Values from experiment

SrCl2 (cF12, Fm-3m, 12 atoms per cell) | measured | cell volume 338.6 Å³
Sr2CuBr2O2 (I4/mmm, Z = 2, diffraction) | measured | cell volume 272.9 Å³
BaPr2MnS5 (I4/mcm, 36 atoms per cell, diffraction) | measured | cell volume 858.4 Å³
ZnF2 (tetragonal, P42/mnm, Z = 2) | measured | cell volume 70.39 Å³
ZnMn2O4 (hausmannite type, tetragonal, I41/amd, 28 atoms per cell, body-centred tetragonal cell) | measured | cell volume 302.4 Å³
Ce2N2O (hexagonal, P-3m1, Z = 1) | measured | cell volume 78.97 Å³
SrCu2Sb2 (CaBe2Ge2-type tetragonal, P4/nmm, Z = 2, 300 K, powder XRD) | measured | cell volume 222.3 Å³
Sr3PbO (antiperovskite, Pm-3m, Z = 1) | measured | cell volume 136.6 Å³
La2BrCN3 (Cmmm, 28 atoms per cell, single crystal, 293 K, single-crystal X-ray diffraction) | measured | cell volume 523.7 Å³
CdAl2Se4 (defect chalcopyrite, I-4, Z = 2, 298 K) | measured | cell volume 348 Å³
CuGa2 (tetragonal, P4/mmm, Z = 1, cell with 3 atoms) | measured | cell volume 46.77 Å³
Ba3ZnRu2O9 (6H perovskite, P63/mmc, 30 atoms per cell, 5 K, neutron powder diffraction) | measured | cell volume 405.4 Å³
CaCuSb (P63/mmc, 6 atoms per cell, powder XRD) | measured | cell volume 139.6 Å³
H2C2O (P21, 20 atoms per cell, 226 K, diffraction) | measured | cell volume 213.3 Å³
LiNiPO4 (Pnma, 28 atoms per cell, powder X-ray diffraction) | measured | cell volume 274.8 Å³
ThAgPO (P4/nmm, 8 atoms per cell) | measured | cell volume 138.2 Å³
LaRh6Si4 (P-6m2, 11 atoms per cell, single crystal, single-crystal X-ray diffraction) | measured | cell volume 161.7 Å³
Mg2Ni (Mg2Ni type, P6222, Z = 6) | measured | cell volume 308.2 Å³
LiSrNiF6 (LiCaAlF6 type, P-31c, Z = 2) | measured | cell volume 235.1 Å³
PrCd (P4/mmm, Z = 1, diffraction) | measured | cell volume 55.43 Å³
RbAg2SbS4 (P3221, Z = 3, diffraction) | measured | cell volume 635.7 Å³
LiPd (P-6m2, Z = 1, diffraction) | measured | cell volume 27.39 Å³
Sr2H3I (P-3m1, Z = 1) | measured | cell volume 121.8 Å³
VPt3 (I4/mmm, Z = 2, diffraction) | measured | cell volume 114.9 Å³